Computed values

r2SCAN meta-GGA run on Ti3ZrSi3Ge in Pm, #6, +1.5% biaxial strain in the (010) plane finished: calculated VBM–CBM gap = 0.0 eV
DFT (PBE) run on LiErSn in P63mc (remark: 4f moments left out) finished: net magnetic moment μ = 0.0 μ_B/atom
PET-OMAD-S+D3(BJ) (machine-learned potential) run on CaC2-I in I4/mmm, at 20 GPa finished: V/N = 12 A^3/atom; vs experiment: CaC2 (P-1) at ambient pressure: volume 16.32 Å³/atom (diffraction)
r2SCAN meta-GGA run on CrLaSe3 in Pnma, #62 finished: calculated density = 6.23 g/cm^3, E_compound − E_competing phases = -13 meV atom⁻¹, cohesive energy per atom = 4.60 eV per atom
r2SCAN meta-GGA run on In5Cu2Li3O10 in P2/m, #10 finished: calculated VBM–CBM gap = 0.8 eV
r2SCAN meta-GGA run on MoCu3La4O12 in R3m, #160 finished: V/N = 15 A^3/atom; vs experiment: MoCu3La4O12 (Pm): volume 14.90 Å³/atom (153 K, diffraction)
r2SCAN meta-GGA run on Sr2LiGe3 in P6/mmm, #191 finished: net magnetic moment μ = 0.0 μ_B/atom
PBEsol+D3 run on gray antimony (Sb), +2.25% shear strain between [0001] and [1-100] finished: calculated VBM–CBM gap = 0.0 eV; vs experiment: unstrained Sb (amorphous): band gap 0.1 eV
r2SCAN meta-GGA run on TiFe3 in Pm-3m finished: rms Fermi velocity = 2.57 10⁵ m/s, majority-minus-minority spin difference in the squared Drude plasma frequency Δ(ω_p²) = -3.3 eV²
r2SCAN+rVV10 run on Na2BeP2 in P-421m finished: net magnetic moment μ = 0.0 μ_B/atom
DFT-LDA run on TaP in P-6m2, #187 finished: V/N = 15 A^3/atom
r2SCAN+rVV10 run on OsThBr in P6_3/mmc, #194 finished: E_form = -1.0 eV per atom
r2SCAN meta-GGA run on Ni7Ta2Ti4 in R-3m, #166 finished: calculated VBM–CBM gap = 0.0 eV
PET-OMAD-S (machine-learned potential) run on chalcopyrite MgGeAs2 (remark: without LO-TO splitting) finished: maximum zone-center phonon frequency (no LO-TO splitting) = 286 1/cm
r2SCAN meta-GGA run on PdRb3F5 in P4/mbm, #127 finished: calculated density = 4.32 g/cm^3, E_compound − E_competing phases = 8 meV atom⁻¹, cohesive energy per atom = 3.67 eV per atom
DFT (PBEsol) run on α-alane (AlH3), -2.25% biaxial strain in the (10-10) plane finished: static dielectric constant ε0 = 13
HSEsol run on PdCa2N2 in Immm, #71 finished: calculated Eg^dir = 2.07 eV, calculated density = 5.37 g/cm^3, E_compound − E_competing phases = 178 meV atom⁻¹
r2SCAN+rVV10 run on Cs3Ge3SbCl12 in R3m, #160 finished: E_form = -1.5 eV per atom
r2SCAN meta-GGA run on Be5Lu6F28 in I-4m2, #119 finished: net magnetic moment μ = 0.0 μ_B/atom
a calculation of effective masses (r2SCAN on HSE06's structure, without spin-orbit coupling) run on TiLaO2N in Ima2, #46 finished: average effective mass of holes = 0.77 m_0, DOS effective mass of electrons mde = 1.92 m_0, electron effective mass in the lightest direction = 0.49 m_0, effective electron mass mn* in the direction of largest mass = 3.97 m_0, energy separation to the next conduction band at the CBM = 0.09 eV, valence-band DOS effective mass = 2.39 m_0
PBE+D3(BJ) run on Cr2S2Se, 2D sheet, two layers, parallel, S over a deeper S finished: DOS within ~0.2 eV of EF = 0.669 states/eV per atom, spin polarisation in the vicinity of the Fermi level = 14.13 %, maximum local spin moment = 2.260 Bohr magnetons
the RPA on formation and cohesion (on PBEsol's orbitals) run on BaSiO3 in R-3m, #166 finished: cohesive energy in the random-phase approximation = 5.66 eV per atom, RPA energy of formation ΔEf = -3.00 eV per atom; vs experiment: BaSiO3 (P212121): formation enthalpy -1623 kJ/mol (tabulated standard value)
anisotropic Eliashberg theory in PBEsol run on ThLaSb2 in R-3m, #166 finished: anisotropic Eliashberg Tc = 0.0 K
r2SCAN meta-GGA run on BeCoFeV in F-43m, #216 finished: calculated density = 7.23 g/cm^3, cohesive energy per atom = 4.65 eV per atom